1. HgCd3Te4 in I-42m: r²SCAN+rVV10 volume 34.7 Å³/atom
2. Pt3W in Pm-3m: PBEsol volume 15.1 Å³/atom
3. FeO5PZn in Cc: r²SCAN+U volume 11.6 Å³/atom
4. ZnNiP in F-43m: LAK volume 14.2 Å³/atom
5. Mo3Se4Te4V in Pm, -1.5% [010] uniaxial strain: rev-vdW-DF2 volume 22.8 Å³/atom
6. VPdAl2 in P4/mmm: r2SCAN volume 14.5 Å³/atom
7. LaFCl2 in P63/mmc: rVV10 volume 24.0 Å³/atom
8. AsBaISe2Sr3 in Pm: B3LYP volume 36.0 Å³/atom
9. ClH2La in C2/m: r²SCAN+D3(BJ) volume 17.2 Å³/atom
10. K8P2Po in Immm: r²SCAN+rVV10 volume 34.5 Å³/atom
11. Ni2SnIn in P4/mmm: optB88-vdW volume 15.9 Å³/atom
12. ZnxMg1−xTiO3 (x = 0.375) in R-3, random solid solution: r2SCAN volume 10.3 Å³/atom
13. Ba2O8Sn3 in C2/m: PBEsol volume 16.1 Å³/atom
14. Mn7Rh8Sb in Pm-3m: r²SCAN+rVV10 volume 14.2 Å³/atom
15. CGe2 in Cmmm, without spin polarization: r2SCAN volume 19.0 Å³/atom
16. AtBiS in P21/m: r²SCAN+D3(BJ) volume 36.4 Å³/atom
17. Al2CuPt in I4/mmm: PBEsol volume 13.6 Å³/atom
18. Mn2O7Sb2 in Fd-3m: r²SCAN+U volume 11.9 Å³/atom; vs experimental value: Mn2O7Sb2 (P3121): volume 11.81 Å³/atom (diffraction)
19. BaGa2GeS6 in P1: HSE06 volume 23.9 Å³/atom
20. Rb2TiIBr5 in I4mm: r²SCAN+rVV10 volume 32.9 Å³/atom
21. Cr2CuO4 in I41/amd: HSE06 volume 10.2 Å³/atom; vs experimental value: volume 10.10 Å³/atom (293 K, diffraction)
22. Al2CO in R-3m: r2SCAN volume 9.9 Å³/atom
23. Ba3BiSn4 in I4/mcm: r2SCAN volume 36.3 Å³/atom
24. Mn4Co2GaSi in P-4m2, +2.4% biaxial strain in the (001) plane: PBEsol (remark: doubtful) volume 11.2 Å³/atom
25. parakeldyshite (Na2ZrSi2O7) in P-1: r2SCAN volume 12.4 Å³/atom; vs experimental value: volume 12.61 Å³/atom (diffraction)
26. Bi3NSc5 in P63/mcm: r2SCAN volume 21.3 Å³/atom
27. Mg2MnPd6 in P42/mnm: r2SCAN volume 15.2 Å³/atom
28. AgAl3P2Se2 in P-4m2: vdW-DF3-opt1 volume 22.4 Å³/atom
29. BiSn2 in Fmmm: r²SCAN+rVV10 volume 29.4 Å³/atom
30. C7H11NOS in P-1: r²SCAN+rVV10 volume 8.4 Å³/atom; vs experimental value: volume 8.99 Å³/atom (292 K, diffraction)
31. MnxGa1−xNi (x = 0.233) in Pm-3m, random solid solution: r2SCAN volume 12.0 Å³/atom
32. Ta2FeSi2 in P4/mbm, at 6 GPa: PET-OMat-S (machine-learned potential) volume 13.9 Å³/atom